{"compound": "thallium palladium chloride (Tl2PdCl4)", "space_group": "P4/mmm", "method": "r²SCAN+rVV10", "mean atomic volume [Å^3/atom]": 29.6, "experiment": "volume = 31.39 Å³/atom (diffraction)"}
{"compound": "strontium tungsten sulfide (SrWS4)", "space_group": "I41/a", "method": "PBEsol", "mean atomic volume [Å^3/atom]": 25.4}
{"compound": "sodium manganese oxide (NaMn4O8)", "space_group": "P2", "method": "r²SCAN+U", "mean atomic volume [Å^3/atom]": 10.5}
{"compound": "CsCl-type PdBe", "method": "PBE", "mean atomic volume [Å^3/atom]": 11.3, "experiment": "volume = 11.13 Å³/atom (diffraction)"}
{"compound": "CaFeSi2O6", "space_group": "C2/c", "method": "r2SCAN", "mean atomic volume [Å^3/atom]": 11.2, "experiment": "volume = 11.35 Å³/atom (diffraction)"}
{"compound": "Mn2V3O8", "space_group": "R-3", "method": "r²SCAN+U", "mean atomic volume [Å^3/atom]": 11.4}
{"compound": "Sn17CoSe35Br", "space_group": "Cm", "method": "r²SCAN+rVV10", "mean atomic volume [Å^3/atom]": 26.1}
{"compound": "titanium antimonide (Ti3Sb)", "space_group": "Pm-3n", "method": "PBE", "mean atomic volume [Å^3/atom]": 17.8, "experiment": "volume = 17.76 Å³/atom (diffraction)"}
{"compound": "palladium telluride (Pd2Te)", "space_group": "P4/nmm", "method": "r2SCAN", "mean atomic volume [Å^3/atom]": 18.6}
{"compound": "α-ZnP2O6", "space_group": "C2/c", "method": "r2SCAN", "mean atomic volume [Å^3/atom]": 11.4, "experiment": "volume = 11.31 Å³/atom (diffraction)"}
{"compound": "intermetallic CoRuAl2", "space_group": "P4/mmm", "system": "(1,1) superlattice", "method": "PET-OMat-S (machine-learned potential)", "mean atomic volume [Å^3/atom]": 12.7}
{"compound": "epsilon-Ti2N", "space_group": "P42/mnm", "system": "+0.8% uniaxial deformation along [110]", "method": "LDA", "mean atomic volume [Å^3/atom]": 11.8, "experiment": "unstrained Ti2N (P42/mnm): volume = 12.37 Å³/atom (diffraction)"}
{"compound": "AlBN2", "space_group": "Cm", "method": "r²SCAN+rVV10", "mean atomic volume [Å^3/atom]": 8.9}
{"compound": "ZnC2", "space_group": "P-3m1", "method": "r²SCAN+rVV10", "mean atomic volume [Å^3/atom]": 11.4}
{"compound": "YScF6", "space_group": "Imma", "method": "PBE", "mean atomic volume [Å^3/atom]": 23.2}
{"compound": "Cs2GeCl6", "space_group": "Fm-3m", "method": "PET-OMAD-S (machine-learned potential)", "mean atomic volume [Å^3/atom]": 29.6, "experiment": "volume = 29.56 Å³/atom (diffraction)"}